DFT results

## Ni4Ta5As4 [No. 87]
r2SCAN results
shear modulus μ: 89 GPa
elastic modulus (E): 235 GPa

## MgZnO2 [P-6m2], -1% biaxial strain in the (0001) plane
GW (G0W0 from PBE) results
calculated smallest direct gap: 3.817 eV
expt.: MgZnO2 (alloy, P63mc): band gap = 4.5 eV (film)

## Lu3LaO6 [No. 176]
r²SCANh results
formation energy from the elements: -3.80 eV atom⁻¹

## indium arsenide
PBE results
volume: 29.6 Å^3/atom
expt.: volume = 27.79 Å³/atom (diffraction)

## ordered SnS1.4Se0.6 [No. 8], 2D sheet, 2 layers
PET-OMAD-S+D3(BJ) (machine-learned potential) results
cleavage energy Ecl: 0.54 J m-2

## Ti4Pd7Ge6 [Im-3m]
PBEsol results
density ρ: 8.732 g/cm³
mean nearest-neighbor separation: 2.586 Å
a-axis length: 8.051 Å
mean first-shell distance ⟨R⟩ for the Pd site: 2.527 Å

## PtMg3O5 [No. 12]
r2SCAN results
density ρ: 6.01 g/cm³
decomposition energy (negative if stable): 36 meV per atom
cohesive energy of the solid: 4.97 eV atom⁻¹

## HfN [P63/mmc], on the lattice of NbN
PET-OMat-S (machine-learned potential) results
lowest optical-branch frequency at the BZ center (negative for an imaginary mode): 127.4 cm^-1

## Ga6Y [No. 221]
r2SCAN results
formation energy from the elements: 0.43 eV atom⁻¹

## Mg3SbAs [R-3]
r²SCAN with independent particles and r²SCAN's gap, at long wavelengths results
independent-particle birefringence Δn in the long-wavelength limit: 0.007
static refractive index in the independent-particle approximation: 3.10

## Ag3CuS2 [Pmmn]
r2SCAN results
maximum eigenvalue of the hole effective-mass tensor: 2.51 m₀
energy separation to the next band at the valence band maximum: 0.44 eV
average effective mass of the heavier carrier: 0.57 m₀

## Tc2ReTi [No. 123]
PBE results
density ρ: 12.06 g/cm³
decomposition energy (negative if stable): 19 meV per atom
cohesive energy of the solid: 6.98 eV atom⁻¹
total DOS at the Fermi energy: 0.64 per eV per atom